Compound	Symmetry	System	Functional	Result	experiment
PtS	P42/mmc	-2% biaxial strain in the (001) plane	DFT (PBEsol)	elastic constant C33 352.3 GPa; elastic constant C44 31.33 GPa; energy relative to the unstrained cell 7.844 meV/atom; mean in-plane stress, positive in tension -3.168 GPa; Poisson's ratio (Hill average) 0.404; longitudinal speed of sound in a polycrystal 4.391 km/s	-
AlInO3	#160	(0001) biaxial strain, ε = -2.4%	DFT (PBEsol)	elastic constant C33 353.0 GPa; elastic constant C44 105.3 GPa; energy relative to the unstrained cell 15.61 meV/atom; mean in-plane stress, positive in tension -9.629 GPa; Poisson's ratio (Hill average) 0.318; longitudinal speed of sound in a polycrystal 7.604 km/s	-
KYS2	R-3m	+0.75% biaxial strain in the (0001) plane	DFT (PBEsol)	elastic constant C33 74.14 GPa; elastic constant C44 28.39 GPa; mean in-plane stress, positive in tension 0.776 GPa; Poisson's ratio (Hill average) 0.232; longitudinal speed of sound in a polycrystal 5.184 km/s; transverse speed of sound in a polycrystal 3.065 km/s	-
hexagonal diamond Si	P63/mmc	-	DFT (PBEsol)	elastic constant C33 211.2 GPa; elastic constant C44 47.07 GPa; Poisson's ratio (Hill average) 0.236; Vickers hardness (empirical estimate) 9.085 GPa; longitudinal speed of sound in a polycrystal 8.651 km/s; transverse speed of sound in a polycrystal 5.087 km/s	Si (Fd-3m): Vickers hardness = 11.7 GPa (175 g load), longitudinal speed of sound = 8.95 km/s (298 K, isotropic average from elastic moduli), transverse speed of sound = 5420 m/s (average value); Si (diamond cubic, Fd-3m): Poisson's ratio = 0.28 (300 K, (100) orientation)
AlB2-type ZrB2	-	-	DFT (PBEsol)	elastic constant C33 450.6 GPa; elastic constant C44 263.7 GPa; highest zone-centre vibration of the computed cell 782.8 cm⁻¹; Poisson's ratio (Hill average) 0.135; longitudinal speed of sound in a polycrystal 9.623 km/s; transverse speed of sound in a polycrystal 6.253 km/s	C33 = 436.1 GPa (single crystal, 300 K), C44 = 247.5 GPa (single crystal, 300 K), Poisson's ratio = 0.15 (hexagonal)
InNaO2	#166	-	DFT (LDA)	elastic constant C33 155.1 GPa; elastic constant C44 49.61 GPa; Poisson's ratio (Hill average) 0.256; longitudinal speed of sound in a polycrystal 5.753 km/s; transverse speed of sound in a polycrystal 3.297 km/s; elastic Debye temperature 476.9 K	-
NaTlO2	R-3m	-	DFT (PBEsol)	elastic constant C33 115.9 GPa; elastic constant C44 35.01 GPa; Poisson's ratio (Hill average) 0.286; longitudinal speed of sound in a polycrystal 4.195 km/s; transverse speed of sound in a polycrystal 2.295 km/s; elastic Debye temperature 320.0 K	-
WZrLi2O6	#83	-	PBE+U	elastic constant C33 434.8 GPa; elastic constant C44 54.08 GPa	-